Calculated properties

With DFT-r2SCAN, we obtain for SrBa$_2$F$_8$ [C2/m] a nearest neighbours (F–F) of 1.99 Å, a nearest neighbours (Sr–F) of 2.45 Å and a nearest neighbours (Ba–F) of 2.62 Å. Calculations on SnIn$_4$Mg [P$\bar{6}$m2] with DFT-r2SCAN yield a mean interband ε2 from 800 to 2500 nm of 79. Calculations on TiAl(101) deposited on PdCoO$_2$(01$\bar{1}$1) (delafossite structure) with r2SCAN+rVV10 (remark: this method failed its lab check) yield a work of separation of 3.99 J/m², a work of adhesion (at most twice the metal's surface energy) of 3.99 J/m² and a contact angle of 18 degrees. With DFT-r2SCAN, we obtain for BiO$_2$ [P4$_2$/mnm] a colour CIELAB (L*) of 43, a colour CIELAB (a*) of -5, a colour CIELAB (b*) of -17 and a colour CIELAB (C*) of 18. With r2SCAN+rVV10, we obtain for NpSc$_2$Cs$_2$Te$_6$ [C2/m] a field gradient Vzz (Cs) of -9.68 ×10²¹ V/m², a field gradient's asymmetry (Cs) of 0.08, a quadrupole coupling size (Cs) of 0.803 MHz, a highest NQR line (Cs) of 0.172 MHz, a field gradient Vzz (Sc) of -0.34 ×10²¹ V/m² and a field gradient's asymmetry (Sc) of 0.03. Calculations on the (001) surface of Pt7Cu3Al2 [C2/m] with DFT-r2SCAN yield a work function of 5.61 eV. With r2SCAN+SOC, we obtain for Zn2C [P63/mmc] a density of states within about 0.2 eV of the Fermi level of 0.337 states/eV per atom. With rVV10, we obtain for TiHfSe$_2$Te$_2$ [P$\bar{3}$m1] (uniaxial strain ε = +1% along [11$\bar{2}$0]) a lowest optical phonon at the zone centre (negative if imaginary) of 26.42 cm⁻¹. With DFT-HSE06, we obtain for TiMo$_3$C$_2$Ge$_2$ [P3m1] (remark: doubtful) a density of states within about 0.2 eV of the Fermi level of 0.348 states/eV per atom. With DFT-r2SCAN, we obtain for TaSmNaKO$_5$ [P4/nmm] a mean Bader charge (K) of 0.85 e, a mean Bader charge (Na) of 0.87 e, a mean Bader charge (Sm) of 2.24 e, a mean Bader charge (Ta) of 2.83 e and a mean Bader charge (O) of -1.36 e. Calculations on a Sc atom occupying a Zr lattice site in GaNi$_2$Zr$_2$Sb [Fdd2] (on 1 of 8 sublattice sites) with DFT-HSE06 yield a calculated widest gap near the Fermi level of 0.567 eV and a calculated gap between filled and empty levels of 0.000 eV. With r2SCAN+U, we obtain for SrCaCoP$_2$O$_8$ [P$\bar{1}$] a gap slope with pressure of -9.8 meV/GPa, a calculated gap slope with log volume of 0.80 eV, a calculated least direct gap slope with log volume of 0.84 eV, a log moment slope with log volume of 0.00 and a hydrostatic bulk modulus of 81.9 GPa. With DFT-HSE06, we obtain for PdPtCa$_2$ [P4/mmm] a volume of 21.4 Å³/atom. Calculations on Sn$_4$IrNi [P4/mmm] with DFT-r2SCAN yield a states at Fermi level with spin-orbit coupling of 0.30 per eV per atom. With DFT-r2SCAN, we obtain for AlAu$_4$Ca [Cmcm] an interband ε2 (0.5 eV) of 113, an interband ε2 (0.75 eV) of 66, an interband ε2 (1 eV) of 59, an interband ε2 (1.25 eV) of 40, an interband ε2 (1.5 eV) of 28 and an interband ε2 (2 eV) of 13. Calculations on B20 CoSi [P2$_1$3] with DFT-r2SCAN yield a field gradient Vzz (Co) of 0.50 ×10²¹ V/m², a field gradient's asymmetry (Co) of 0.00, a quadrupole coupling size (Co) of 5.05 MHz, a highest NQR line (Co) of 1.08 MHz, a field gradient Vzz (Si) of -2.39 ×10²¹ V/m² and a field gradient's asymmetry (Si) of 0.00. With DFT-r2SCAN, we obtain for UPSe [P4/nmm] an absorption of a small sphere in water (400 to 700 nm) of 15 μm²/μm³ and an absorption of a small sphere in water (700 to 1350 nm) of 6.6 μm²/μm³. Calculations on a-GaSiTe (atomic ratio Ga:Si:Te = 8:23:69) with r2SCAN with HSE06's shift (remark: a learned potential made the glass) yield a refractive index at 1550 nm of 3.159. With r2SCAN+U, we obtain for LiCd2CrF8 [Cmmm] a mean Bader basin volume (Li) of 3.5 Å³, a mean Bader basin volume (Cd) of 14.3 Å³, a mean Bader basin volume (Cr) of 7.5 Å³ and a mean Bader basin volume (F) of 14.7 Å³. With DFT-HSE06, we obtain for TaNpO$_4$ [P2/c] a calculated band gap of 2.16 eV. Calculations on MoWSe$_4$ [P$\bar{6}$m2] with DFT-r2SCAN yield an electronic permittivity by r2SCAN of 12.65. Calculations on the (211) surface of BaSrNb4O12 [P4/mmm] (ending in half a plane of O over 2 Nb, from the bulk band edges) with DFT-r2SCAN yield a surface electron affinity of 4.84 eV. Experiment gives HfO2 (P21/c) a formation enthalpy of -1145 kJ/mol (298 K, Barin thermochemical tables). With DFT-r2SCAN, we obtain for monoclinic HfO$_2$ [P2$_1$/c] a formation energy of -3.84 eV/atom. Calculations on Rb3KTl2I6 [C2/m] with r2SCAN+rVV10 yield an electron density of states mass of 0.65 m_e, an effective density of conduction states at 300 K of 1.3e+19 per cm³, a distance to the next conduction band of 0.79 eV, a hole mass of 5.0 m_e, a hole density of states mass of 9.2 m_e and an effective density of valence states at 300 K of 7e+20 per cm³.